GaCuTeSe [No. 24], T = 600 K / r2SCAN+rVV10 / median mean free path of heat-carrying phonons 74 nm / median heat-carrier speed 2.2 km/s / median lifetime of heat-carrying phonons 34 ps
CaYCuTe3 [P21/m], holes / HSE06 + spin-orbit coupling / largest ratio of power factor to scattering time at 300 K 6.3 ×10¹⁰ W/(m K² s) / largest ratio of power factor to scattering time at 600 K 17 ×10¹⁰ W/(m K² s) / largest ratio of power factor to scattering time at 900 K 26 ×10¹⁰ W/(m K² s)
La5Ge3C [No. 193] / DFT (r2SCAN) / principal component of the electric field gradient at the germanium site 10.2 ×10²¹ V/m² / EFG asymmetry (Ge) 0.17 / Ge quadrupolar coupling constant C_Q (absolute value) 48.3 MHz / highest ν_NQR(Ge) 8.04 MHz / principal component of the electric field gradient at the carbon site -0.88 ×10²¹ V/m² / EFG asymmetry (C) 0.00
Ag2GeS3 [No. 36], +0.8% (100) biaxial strain / DFT-PBEsol / volume 21.7 Å3/atom [lab value: unstrained Ag2GeS3 (Cmc21): volume = 22.06 Å³/atom (diffraction)]
BaSrScSbO6 [Cm] / SevenNet-l3i5 (machine-learned potential) (remark: doubtful: the cell and its end members may not have kept one structure) / alloy formation enthalpy from the C2/m parent compounds Sr2ScSbO6 and Ba2ScSbO6 11.30 meV/atom
LiBa2CuAs2 [P-6m2] / N12 / ΔH_f -0.72 eV per atom
Cs2RbPaO4 [P2/m] / DFT (r2SCAN) / principal component of the electric field gradient at the rubidium site -13.0 ×10²¹ V/m² / EFG asymmetry (Rb) 0.91 / Rb quadrupolar coupling constant C_Q (absolute value) 41.9 MHz / highest ν_NQR(Rb) 23.7 MHz / principal component of the electric field gradient at the protactinium site 55.1 ×10²¹ V/m² / EFG asymmetry (Pa) 0.24
CoN [F-43m], at 3 GPa / rSCAN / D(E) averaged from about 0.2 eV below to about 0.2 eV above E_F 0.707 states/eV per atom / average Fermi velocity 5.055 10⁵ m/s
ThAlCsS4 [No. 11] / r2SCAN+rVV10 / ⟨V_Bader⟩(Cs) 38.4 Å^3 / ⟨V_Bader⟩(Al) 4.8 Å^3 / ⟨V_Bader⟩(Th) 20.8 Å^3 / ⟨V_Bader⟩(S) 32.5 Å^3
CaTcIrSi2 [I-4m2] / DFT (r2SCAN) / ε_2 at 0.5 eV excluding the intraband (Drude) term 31 / ε_2 at 0.75 eV excluding the intraband (Drude) term 35 / ε_2 at 1 eV excluding the intraband (Drude) term 23 / ε_2 at 1.25 eV excluding the intraband (Drude) term 23 / ε_2 at 1.5 eV excluding the intraband (Drude) term 21 / ε_2 at 2 eV excluding the intraband (Drude) term 15
FeLi6Br6Cl2 [No. 139] / r2SCAN+U / mean net atomic charge of Li from Bader analysis 0.91 e / mean net atomic charge of Fe from Bader analysis 1.24 e / mean net atomic charge of Br from Bader analysis -0.81 e / mean net atomic charge of Cl from Bader analysis -0.93 e
ordered In0.5Ga0.5P [No. 65], superlattice with a 1 + 1 repeat / DFT (r2SCAN) / volume 24.2 Å3/atom
Zr4SiP3 [P-6m2] / DFT-PBEsol / ΔH_f -1.28 eV per atom
In4BiAs3 [P-43m] / r2SCAN+rVV10 / calculated band gap 0.00 eV
monolayer α-In2Se3 (octahedral In down) on In(101) / r2SCAN+rVV10 / unrelaxed interfacial cleavage energy 0.532 J m⁻² / interlayer distance 2.94 Å / work function Φ of the contact 3.98 eV
Rh5Ca2GeSi2 [No. 127] / DFT (r2SCAN) / Ge quadrupolar coupling constant C_Q (absolute value) 30.2 MHz / highest ν_NQR(Ge) 5.03 MHz / principal component of the electric field gradient at the silicon site -1.43 ×10²¹ V/m² / EFG asymmetry (Si) 0.40
CrAgBaSe3 [No. 11] / DFT (r2SCAN) / T_CW 243 K
K2UO4 [I4/mmm], interstitial K / DD-RSH-CAM / (+/0) CTL above the VBM 3.86 eV / (+/0) CTL below the CBM 2.36 eV
As2O3 [No. 4] / r2SCAN+rVV10 / hydrostatic pressure coefficient of the energy gap -106 meV/GPa / calculated volume deformation potential of the band gap a_V 1.80 eV / calculated derivative of the smallest direct gap with respect to ln V 1.82 eV / modulus of hydrostatic compression 17.0 GPa [lab value: As2O3 (amorphous): bulk modulus = 10.9 GPa]
MgCa3P [No. 11] / r2SCAN+rVV10 / net magnetization 0.031 T / degree of spin polarisation at the Fermi energy -8 %
YCrGeO5 [Pbam], at 600 K / r2SCAN+U / intragrain lattice thermal conductivity along a for a grain size of 100 nm 2.7 W m-1 K-1 / κ_L ∥ b (within one 100 nm grain) 3.9 W m-1 K-1 / lattice contribution to the thermal conductivity along c within one grain of size 100 nm 3.4 W m-1 K-1
Sc5Ge3S [No. 193] / DFT (r2SCAN) / optical reflectivity R at 450 nm 44 % / optical reflectivity R at 550 nm 48 % / optical reflectivity R at 633 nm 48 % / optical reflectivity R at 650 nm 48 %
Ga2Sr3GeSi [No. 44] / DFT (r2SCAN) / elastic stiffness C11 119 GPa / elastic stiffness C12 16.7 GPa / elastic stiffness C13 21.1 GPa / elastic stiffness C22 85.8 GPa / elastic stiffness C23 23.2 GPa / elastic stiffness C33 93.5 GPa
RhLi2Cl6 [No. 14] / DFT (r2SCAN) / ΔE_hull 50 meV/atom / cohesive energy 3.09 eV per atom / calculated density 2.80 g/cm^3